Measurements on GaP (F-43m) find an electron mass of 0.25 m_e (n-type, cyclotron mass, B along [100], pulsed-field cyclotron resonance). GGA-PBE predicts that zinc-blende gallium phosphide (+0.8% equibiaxial strain in (001)) has an electron effective mass of 0.32 electron masses. r2SCAN+rVV10 gives trigonal ScGaAlN3 in P3m1 an electron effective mass of 0.50 electron masses. r2SCAN+rVV10 predicts that beta-CdH2O2 has an electron effective mass of 0.33 electron masses. r2SCAN+D3(BJ) predicts that InAl2Sb3 in I-4m2 (remark: doubtful) has an electron effective mass of 0.09 electron masses. LDA (VWN) gives ScAl2N3 in P3m1 (on the lattice of GaAl2N3) an electron effective mass of 1.02 electron masses. GGA-PBE predicts that NaInO2 in R-3m has an electron effective mass of 0.23 electron masses. r²SCAN gives defect chalcopyrite mercury gallium telluride in I-4 an electron effective mass of 0.28 electron masses. GGA-PBEsol gives rhombohedral Zn2STe in R3m (remark: doubtful: the gap is so narrow that the bands may be inverted) an electron effective mass of 0.10 electron masses. GGA-PBEsol predicts that cubic LiZnF3 in Pm-3m has an electron effective mass of 0.50 electron masses. GLLB-SC predicts that CO2 in I-42d has an electron effective mass of 1.07 electron masses. PBE+D3 gives cubic potassium bismuthide (remark: doubtful: the gap is so narrow that the bands may be inverted) an electron effective mass of 0.05 electron masses. PBE+D3 gives tetragonal cesium hexachloroplumbate(IV) in I4/mmm an electron effective mass of 0.48 electron masses. GGA-PBE predicts that orthorhombic InGaAlAs3 in Imm2 (remark: doubtful: the gap is so narrow that the bands may be inverted) has an electron effective mass of 0.02 electron masses. GLLB-SC predicts that Al2GaN3 in I4/mmm has an electron effective mass of 0.58 electron masses. r²SCAN gives tetragonal KNa2CuO2 in I4mm (at 4 GPa) an electron effective mass of 0.95 electron masses. In the lab, unstrained BP (zincblende, F-43m) shows an electron mass of 0.67 m_e (300 K). PBE+rVV10L gives wurtzite boron phosphide in P6_3mc (+0.8% equibiaxial strain in (11-20)) an electron effective mass of 0.35 electron masses. LDA+SOC gives wurtzite SiGe in P6_3mc (-0.8% equibiaxial strain in (0001)) (remark: doubtful: the gap is so narrow that the bands may be inverted) an electron effective mass of 0.25 electron masses. PBE+U gives Ta3VO10 in P4mm an electron effective mass of 0.39 electron masses. r²SCAN gives orthorhombic scandium oxyiodide in Pmmn an electron effective mass of 1.46 electron masses. r2SCAN+rVV10 gives orthorhombic PtGeTe in Pca2_1 an electron effective mass of 0.52 electron masses. r2SCAN+rVV10 gives RhI3 in P-1 an electron effective mass of 0.99 electron masses. LDA (VWN) gives BN in P-6m2 an electron effective mass of 0.81 electron masses. r2SCAN+rVV10 gives rhombohedral ScInN2 in R3m (at 10 GPa) an electron effective mass of 0.23 electron masses. r²SCAN predicts that tetragonal ThCdAsN in P4/nmm has an electron effective mass of 0.22 electron masses. WC gives antifluorite potassium telluride (uniaxially strained by -1% along [001]) an electron effective mass of 0.29 electron masses. Experiment gives GaAs (F-43m) an electron mass of 0.067 m_e (bulk). GGA-PBE predicts that zinc-blende gallium arsenide in F-43m has an electron effective mass of 0.03 electron masses. r2SCAN+rVV10 predicts that AlGeSe in R-3m has an electron effective mass of 0.55 electron masses. r2SCAN+rVV10 gives In6Te2Se7 in Cm an electron effective mass of 0.13 electron masses. GFN1-xTB (tight binding) predicts that orthorhombic B3P2N in Imm2 has an electron effective mass of 1.14 electron masses. GGA-PBEsol gives trigonal In2AlN3 in P-3m1 (uniaxially strained by -1.2% along [0001]) an electron effective mass of 0.14 electron masses. r²SCAN gives tetragonal potassium tetrabromopalladate(II) in P4/mmm an electron effective mass of 0.82 electron masses. Measurements on unstrained CuBr (F-43m) find an electron mass of 0.21 m_e (quoted handbook value). PBE+D3(BJ) predicts that CuBr in P63mc (on the lattice of CuCl) has an electron effective mass of 0.14 electron masses.